DFT results

InB3N4 (P-43m, cubic) / MACE-MPA-0 (machine-learned potential) / bulk modulus: 230 GPa
HfScN2 (P4/nmm, tetragonal), m/n superlattice, m = 2, n = 2 / SevenNet-l3i5 (machine-learned potential) / shear modulus (Hill average): 125.1 GPa / Young's modulus (Hill average): 318.0 GPa / Poisson's ratio (Hill average): 0.271 / longitudinal speed of sound in a polycrystal: 6.640 km/s / transverse speed of sound in a polycrystal: 3.722 km/s / elastic Debye temperature: 545.4 K
CaF2 (Fm-3m), -2% biaxial strain in the (001) plane / LDA / mean electron mass: 0.55 electron masses
tetragonal lead tin tetrafluoride / r²SCAN / net moment: 0.0 μB per atom
chalcopyrite lithium indium disulfide / r²SCAN / binding energy of the lowest exciton with the ions' screening: 0.0768 eV / radius of the lowest exciton with the ions' screening: 12.9 Å / phonon energy under which nine tenths of the ions' screening lies: 51 meV / share by which the ions weaken the lowest exciton's binding: 43 % / ratio of the direct exciton's binding energy to the energy of the highest polar phonons: 1.51
trilithium niobate (Pmmn, orthorhombic) / LDA / theoretical band gap: 3.3 eV
Rb2CaSnPo4 (P2/m, monoclinic) / r2SCAN+rVV10 / bulk modulus: 24 GPa
silver tetraiodomercurate(II) (I-4, tetragonal) / HSE06 / theoretical least direct gap: 2.21 eV [lab value: Ag2HgI4 (I-4): band gap = 2.45 eV (nanostructure, diffuse reflectance)]
rhodplumsite (Rh3Pb2S2) / anisotropic Eliashberg theory in PBEsol / superconducting temperature by anisotropic Eliashberg theory: 0.5 K
TaNbC2 (P4/mmm) / PET-OMAD-S (machine-learned potential) / lowest optical phonon at the zone centre (negative if imaginary): 132.1 cm⁻¹
Zr4AlGe (P-6m2) / PBE / density of states within about 0.2 eV of the Fermi level: 0.747 states/eV per atom
Gd10Mg4Zn5 (I4/m, tetragonal) / r²SCAN / volume: 26 Å³ per atom
1T-stannic selenide (P-3m1, trigonal), 2D sheet, 3 monolayers / SevenNet-l3i5+D3(BJ) (machine-learned potential) / cleavage energy: 0.3 J/m²
Li3Ga2H8(BH4) (C2) / r²SCAN / density: 1.56 g/cm³ / energy above competing phases: 19 meV/atom / cohesive energy: 2.69 eV/atom
Li5Si2 (R-3m, rhombohedral) / r2SCAN+rVV10 / density: 1.52 g/cm³ / energy above competing phases: -7 meV/atom / cohesive energy: 2.82 eV/atom / states at Fermi level: 0.14 per eV per atom
LiNbVF6 (P42nm) / r²SCAN / net moment: 0.0 μB per atom
zinc-blende GaP (F-43m) / HSE06 / electronic permittivity: 8.92 / lowest optical vibration at Γ: 362 cm⁻¹ / highest vibration at Γ, with the longitudinal shift: 402 cm⁻¹ [lab value: electronic permittivity = 8.8 (cubic)]
LiYbBi (Pnma, orthorhombic) / r2SCAN+rVV10 / net moment: 0.0 μB per atom
KZnAs (P-6m2, hexagonal) / SCAN / mean electron mass: 0.07 electron masses
Li3AgCl3Br (I4mm, tetragonal), uniaxial strain ∥ [110]: +1% / PBE+D3(BJ) / theoretical smallest direct gap: 3.239 eV
RuPtAgGa (F-43m, cubic) / rVV10 / energy of formation: 0.0 eV per atom
YCuOSe (R-3m, rhombohedral) / an optimally tuned hybrid (PBE-based, with a spin-orbit correction) / theoretical excess of the least direct gap over the band gap, by the optimally tuned hybrid: 0.06 eV
Ba9Sr40Zn26 (P2/m, monoclinic) / PBEsol / net moment: 0.0 μB per atom
trilithium arsenide (P6_3/mmc, hexagonal), uniaxial strain ∥ [0001]: +2% / PBEsol / lowest optical phonon at the zone centre (negative if imaginary): 81.03 cm⁻¹ / mean lattice thermal conductivity at 300 K: 2.995 W/(m K) / lattice thermal conductivity across the c axis at 300 K: 3.080 W/(m K) / lattice thermal conductivity along the c axis at 300 K: 2.824 W/(m K) / mean lattice thermal conductivity at 300 K with a single isotope of each element: 3.005 W/(m K)